Calculated properties

* Nb3VP4 (P3m1): PBEsol+DMFT electronic heat capacity coefficient 13.128 mJ/(mol K²)
* B2 CoSi, +2.25% shear strain between [001] and [110]: PBEsol+DMFT electronic heat capacity coefficient 6.634 mJ/(mol K²) [expt.: CoSi (P213): Sommerfeld coefficient = 1 mJ/(mol K²) (at a low temperature, from the heat capacity, on a single crystal)]